We ran r2SCAN on Y4GaSe3 in #65 and found that its unscreened intraband plasma energy is 3.63 eV, its minimum Drude plasma frequency over polarization directions is 3.43 eV, its lowest bulk plasmon energy is 15.93 eV, its solar-weighted absorptance of an optically thick sample is 57 %, its luminous transmittance T_lum for a 10 nm thin film is 50 % and its width of the hyperbolic region is 0.00 eV.
We ran r2SCAN on Sc2Pd9Te in #123 and found that its C11 is 213 GPa, its C12 is 128 GPa, its C13 is 126 GPa, its C33 is 198 GPa, its C44 is 58.8 GPa and its C66 is 77.1 GPa.
When HfFe5S6 in #162 is calculated with r2SCAN (remark: not the ground state), the electronic DOS in a window of about ±0.4 eV centered on the Fermi energy is 0.385 states/eV per atom, the spin polarization near the Fermi level is -62.41 %, the maximum phonon frequency at Γ (simulation cell) is 348.7 1/cm and the largest atomic spin magnetic moment is 3.070 μ_B.
When Fe5NiPt2 in Pbam is calculated with r2SCAN, the Fe-3d N(E_F) per eV per Fe atom is 0.78, the Ni-3d N(E_F) per eV per Ni atom is 0.69 and the Pt-5d N(E_F) per eV per Pt atom is 0.23.
We ran r2SCAN on MgTa2Ru3 in P4/mmm and found that its net magnetization is 0.00 Bohr magnetons per atom.
When a rhombohedral GeTe(11-20)/trigonal Te(10-10) junction is calculated with r2SCAN+rVV10 with HSE06 band edges, the E_v(GeTe) - E_v(Te) is 0.46 eV and the E_c(GeTe) - E_c(Te) is 0.75 eV.
When LiBa4U3O12 in Im-3m is calculated with r2SCAN+U, the net magnetization is 0.00 Bohr magnetons per atom.
When Fm-3m GeTe(100) on P-4m2 AlInP2(100) [zincblende (110)] is calculated with r2SCAN+rVV10, the ideal work of separation is 0.73 J/m², the d_min (film–substrate) is 2.42 Å and the interface dipole (ID) is -0.99 eV.
We ran r2SCAN on B2 HfRu and found that its E_f is -0.86 eV per atom. When it is measured, the formation enthalpy is -183.6 kJ/mol, or -0.9514 eV/atom (calorimetry).
We ran r2SCAN on Pd9CuSb2 in P4/mmm and found that its N(E_F) is 0.59 per eV per atom.
When Ba2Pd3Zn in #25 is calculated with r2SCAN, the 450 nm reflectance is 44 %, the 550 nm reflectance is 43 %, the 633 nm reflectance is 43 % and the 650 nm reflectance is 43 %.
When CaMg2S3 in #164 is calculated with r2SCAN, the 1D u_rms(Ca) at 0 K is 0.049 Å, the 1D u_rms(Mg) at 0 K is 0.060 Å and the 1D u_rms(S) at 0 K is 0.051 Å.
We ran PBEsol + SOC on Y2RuIrIn in Imm2 and found that its electron-phonon interaction constant λ_el-ph is 0.44, its partial λ of the lowest three phonon branches relative to λ_tot is 28 %, its superconducting T_c is 0.49 K, its superconducting critical temperature T_c (anisotropic calculation) is 0.66 K, its McMillan superconducting critical temperature is 0.56 K and its T_c^AD is 0.57 K.
When K2TlCdCl5 in #71 is calculated with r2SCAN+rVV10, the normalized first moment of the occupied Cd 4d projected density of states about the VBM is -6.58 eV, the per-atom electron population of the occupied Cl(3p) states is 5.7 and the normalized first moment of the occupied Cl 3p projected density of states about the VBM is -1.21 eV.
When Ba2SnBi2 in #71 is calculated with MACE-MPA-0 (machine-learned potential), the E_f is -0.72 eV per atom.
We ran r2SCAN on In2SiO3 in #62 and found that its calculated E_g is 0.00 eV.